First-principles data

Within HISS+SOC, RuRhZnSn (F-43m) is found to have a calculated band gap of 0.00 eV. Within HSE12s, beta-PbO2 (P42/mnm) ((110) biaxial strain, ε = +1%) is found to have a calculated band gap of 0.00 eV. In experiments on unstrained PbO2 (β, P42/mnm), the optical gap is 1.7 eV. The (110) facet of beta-BaZrF6 (thickness t = 9.5 Å) was studied in HSE03, where its calculated band gap equals 8.28 eV. Within r2SCAN+rVV10, Li2PbIrBr8 (P2/m) is found to have a calculated band gap of 0.00 eV. Within HSE06 hybrid DFT, In2B2PAs3 (Cm) ((010) biaxial strain, ε = +0.75%) is found to have a calculated band gap of 0.45 eV. Within HSE06 hybrid DFT, Cs2(O2)Br (C2/m) is found to have a calculated band gap of 2.74 eV. YVO4 (I41/amd) ((001) biaxial strain, ε = -3%) was studied in PBEsol+U, where its calculated band gap equals 2.96 eV. Measurements on unstrained YVO4 (I41/amd) find a band gap of 3.8 eV. Within HSE06 hybrid DFT, ordered CdS0.75Se0.25 (C2/m) is found to have a calculated band gap of 0.78 eV. L12 FePt3 (Pm-3m) was studied in r2SCAN meta-GGA, where its calculated band gap equals 0.00 eV. SrMg2ZnF8 (Cmmm) was studied in r2SCAN meta-GGA, where its calculated band gap equals 6.28 eV. Within HSE06 hybrid DFT, Ba24Zr3TcO31F (P4mm) is found to have a calculated band gap of 2.28 eV. ZnCd2C3N6 (C2/m) (+2% biaxial strain in the (010) plane, other dimensions held) was studied in HSE06 hybrid DFT, where its calculated band gap equals 3.38 eV. Within HSE06 hybrid DFT, Na4Rh3VS8 (R-3m) is found to have a calculated band gap of 2.05 eV. Pb2SiS4 (P21/m) was studied in DSH, where its calculated band gap equals 2.89 eV. Within GGA-PBEsol, PbV2O6 (C2/m) is found to have a calculated band gap of 1.93 eV. Measurements on PbV2O6 (Pnma) find a band gap of 2.6 eV. Within r2SCAN meta-GGA, RbCuAlF6 (P312) is found to have a calculated band gap of 0.00 eV. Within DFT-LDA, monoclinic Cu2SiS3 (Cc) is found to have a calculated band gap of 1.28 eV. Experimentally, Cu2SiS3 (Cc) has a band gap of 2.56 eV (powder). Sr3FeSbO7 (I4mm) was studied in HSE06 hybrid DFT, where its calculated band gap equals 2.50 eV. Within DSH+SOC, ordered Cs0.5Rb2.5AuBr2 (C2/m) ((001) biaxial strain, ε = -1%) is found to have a calculated band gap of 4.76 eV. The (001) surface of Nb2WMo6 (C2/m) (9.8 Å film) was studied in WC, where its calculated band gap equals 0.00 eV. Within HSE06 hybrid DFT, AgCuSb2 (Amm2) is found to have a calculated band gap of 0.00 eV. Within HSE06 hybrid DFT, the (001) facet of CsVSe2 (C2/c) (thickness t = 5.3 Å) is found to have a calculated band gap of 1.63 eV. Within HSE06 hybrid DFT, C14H9BrO3S (P21) is found to have a calculated band gap of 2.75 eV. Within r2SCAN+rVV10, Ba12AgAu5 (C2/m) is found to have a calculated band gap of 0.00 eV.